DFT results

CsTl$_2$CaCl$_5$ (Immm)
functional: r2SCAN+rVV10
energy above hull: 55 meV/atom
cohesive energy: 3.56 eV/atom
density: 4.24 g/cm³
formation energy with spin-orbit coupling: -1.939 eV/atom

Pa$_3$Ru$_2$RhGa$_3$ (P$\bar{6}$2m)
functional: DFT (r2SCAN)
absorption of a small sphere in water (400 to 700 nm): 9.7 μm²/μm³
absorption of a small sphere in water (700 to 1350 nm): 4.1 μm²/μm³

CrPuO6 (C2)
functional: r2SCAN+rVV10
energy above hull: 42 meV/atom
cohesive energy: 5.26 eV/atom
density: 5.98 g/cm³
formation energy with spin-orbit coupling: -2.229 eV/atom

MgZn$_4$Se$_5$ (I$\bar{4}$m2), (001) in-plane biaxial strain of -4.5%
functional: DFT-LDA
calculated band gap: 1.57 eV

Mg4NiCu (P6222)
functional: DFT (r2SCAN)
quadrupole coupling size (Cu): 29.6 MHz
highest NQR line (Cu): 14.9 MHz

Ge$_5$Si$_3$ (R3m), +2.4% strain along [11$\bar{2}$0], no Poisson relaxation
functional: Tersoff (force field)
lowest optical phonon at the zone centre (negative if imaginary): 77.42 cm⁻¹

Y$_2$Ni$_4$GeSi$_3$ (P$\bar{4}$m2)
functional: DFT (r2SCAN)
bulk modulus: 146 GPa

C19H20O (Cmc21), Cl on O's site
functional: hybrid DFT (HSE06)
transition level above valence band (+1/0): 0.71 eV
transition level below conduction band (+1/0): 3.67 eV
transition level above valence band (0/-1): 4.30 eV
transition level below conduction band (0/-1): 0.08 eV

NaInSe$_2$ (R$\bar{3}$m), temperature: 300, carriers: electrons, doping: 19
functional: phonons at Γ and the response to a field (r2SCAN+rVV10)
static permittivity, as AMSET was given it: 15.3
polar phonon's effective energy: 27 meV

Rb3NaCe3Se8 (R-3m)
functional: hybrid DFT (HSE06)
calculated band gap: 1.55 eV

Hf2CSe (R3m), Mo substituting for Hf (site 1 of 2), 1 in 14
functional: DFT (PBEsol)
density of states within about 0.4 eV of the Fermi level: 0.277 states/eV per atom

BiGaRh$_2$S$_6$ (P2$_1$/m)
functional: DFT (r2SCAN)
nearest neighbours (Ga–S): 2.26 Å
nearest neighbours (Rh–S): 2.36 Å
nearest neighbours (Bi–S): 2.63 Å

Pd$_2$InF$_8$ (C2/m)
functional: r2SCAN+rVV10
electrons per atom (filled shells, Pd 4d): 8.1
band centre from the Fermi level (filled shells, Pd 4d): -2.68 eV
electrons per atom (filled shells, In 5s): 0.4
band centre from the Fermi level (filled shells, In 5s): -7.59 eV
electrons per atom (filled shells, In 5p): 0.5
band centre from the Fermi level (filled shells, In 5p): -5.88 eV

In$_3$(PO$_4$)$_2$ (I$\bar{4}$3d), chlorine at the oxygen position ($\mathrm{Cl_{O}}$), Wyckoff position 48e at (0.04, 0.38, 0.13)
functional: hybrid DFT (HSE06)
transition level above valence band (+1/-1): 3.01 eV
transition level below conduction band (+1/-1): 1.47 eV

CaMnC$_2$O$_6$ (R$\bar{3}$)
functional: DFT (r2SCAN)
largest spin moment on one atom: 4.435 μB

8H-ZnS, native zinc interstitial ($\mathrm{Zn_{i}}$), growth conditions giving the lowest defect formation energy
functional: r2SCAN with HSE06 band edges
remark: further charges may be stable
formation energy with Fermi level at valence band top (charge +2): -1.28 eV
formation energy with Fermi level at valence band top (charge +1): 0.99 eV
formation energy with Fermi level at valence band top (charge 0): 3.37 eV

Al<sub>8</sub>Fe<sub>4</sub>Tb (I4/mmm)
functional: DFT (r2SCAN)
density: 5.23 g/cm³
energy above competing phases: -27 meV/atom
states at Fermi level: 0.48 per eV per atom

Co$_6$Ge$_2$C (P4/mmm)
functional: DFT (r2SCAN)
permittivity at 633 nm (ε1): 3.6
permittivity at 633 nm (ε2): 23

K$_2$TlNpF$_8$ (I$\bar{4}$m2)
functional: DFT (r2SCAN)
energy above hull: 49 meV/atom
cohesive energy: 4.47 eV/atom
density: 5.28 g/cm³
formation energy with spin-orbit coupling: -3.202 eV/atom

BaSnV$_2$O$_8$ (C2/m)
functional: DFT (r2SCAN)
volume: 15.9 Å³/atom

Nb3VCu8 (C2/m)
functional: DFT (r2SCAN)
formation energy: 0.12 eV/atom

NbCo$_2$B (P2$_1$/c)
functional: DFT (r2SCAN)
elastic constant (C46): -14.6 GPa

Sc4Ni2Rh (R-3m)
functional: DFT (r2SCAN)
electrons per atom (filled shells, Sc 3d): 1.9
band centre from the Fermi level (filled shells, Sc 3d): -1.98 eV
electrons per atom (filled shells, Ni 3d): 8.9
band centre from the Fermi level (filled shells, Ni 3d): -2.20 eV
electrons per atom (filled shells, Rh 4d): 8.4
band centre from the Fermi level (filled shells, Rh 4d): -2.97 eV

orthorhombic Cs$_2$MoO$_4$
functional: hybrid DFT (HSE06)
calculated least direct gap: 6.18 eV

NaHg$_3$ (P6$_3$/mmc)
functional: DFT (r2SCAN)
bulk modulus: 26 GPa

Ca$_3$Pd$_4$Si$_4$ (Immm)
functional: DFT (r2SCAN)
colour CIELAB (L*): 80
colour CIELAB (a*): -2
colour CIELAB (b*): 5
colour CIELAB (C*): 5

IrPd$_2$Pt$_3$ (C2/m), 193Ir Mössbauer spectroscopy
functional: DFT (r2SCAN)
isomer shift against Ir metal (Ir): -0.32 mm/s

CoGa$_2$Se$_4$ (P$\bar{3}$m1)
functional: r2SCAN+rVV10
exfoliation energy: 16.9 meV/Å²
exfoliation energy: 30 meV/atom
layer states at Fermi level: 0.16 per eV per atom
layer work function: 4.41 eV

HfIr$_2$Ga (I4/mmm)
functional: DFT (PBEsol)
lowest optical phonon at the zone centre (negative if imaginary): 125.0 cm⁻¹
resistivity from phonons at 300 K (in the basal plane): 38.52 μΩ cm
resistivity from phonons at 300 K (along c): 3.692 μΩ cm
electron-phonon coupling constant λ: 0.221
electrons' mean free path at 300 K: 16.59 nm

rock-salt RbCl (Fm$\bar{3}$m)
functional: optB88-vdW
remark: without LO-TO splitting
highest zone-center phonon frequency: 126 cm-1
experiment: RbCl (Fm-3m): highest zone-centre phonon 118 cm⁻¹ (film, far-infrared transmission)

Ni$_3$PdTe$_8$ (C2/m)
functional: r2SCAN+rVV10
states at the Fermi level: 0.51 per eV per atom

C22H24Cl2Cu2F2N4O12 (P-1)
functional: r2SCAN+rVV10 shifted to the HSE06 gap
onset of direct absorption at 1 per μm: 3.15 eV
calculated onset above band gap: 0.00 eV
onset of direct absorption at 10 per μm: 3.15 eV
direct absorption at 589 nm: 0.00 per μm
efficiency of an ideal solar cell 0.5 μm thick by direct absorption: 2.0 %